| Crystal | Symmetry | Functional | Volume [Å³ per atom] | experiment |
|---|---|---|---|---|
| cadmium zinc oxide Cd2Zn3O5 | Cm | r²SCAN | 13.4 | - |
| Mg-Ga compound Mg2Ga13 | R-3m | r²SCAN | 19.6 | - |
| protactinium phosphide Pa3P4 | I-43d | r²SCAN | 20.4 | volume = 20.00 Å³/atom (diffraction) |
| Mg-Y-Au-Cu compound Mg3Y3Au2Cu | P-62m | GGA-PBEsol | 21.6 | - |